{"compound": "pyrope garnet Mg3Al2Si3O12", "method": "r²SCAN", "cell parameter a [Å]": 11.45, "experiment": "a = 11.457 Å (diffraction)"}
{"compound": "Zn6TiO8", "space_group": "Fm-3m", "method": "r²SCAN", "cell parameter a [Å]": 8.525, "crystal density [g/cm^3]": 6.091, "mean nearest-neighbour distance [Å]": 2.054, "min. Ti–1NN distance [Å]": 1.965, "longest Ti bond length in the first coordination shell [Å]": 1.965}
{"compound": "Sb2AsS2", "space_group": "C2/m", "system": "Al substituting for As, 1 in 6", "method": "r²SCAN+D3(BJ)", "cell parameter a [Å]": 10.99, "lattice parameter b [Å]": 3.987, "c-axis length [Å]": 12.29, "average distance from the impurity site to the 3 nearest atoms [Å]": 2.514, "atomic volume change ΔΩ/Ω_0 [%]": -0.634}
{"compound": "Li8IrO6", "space_group": "R-3", "method": "PBEsol", "cell parameter a [Å]": 5.381, "c-axis length [Å]": 14.92, "experiment": "a = 5.415, c = 15.058 Å (Li8SnO6 type)"}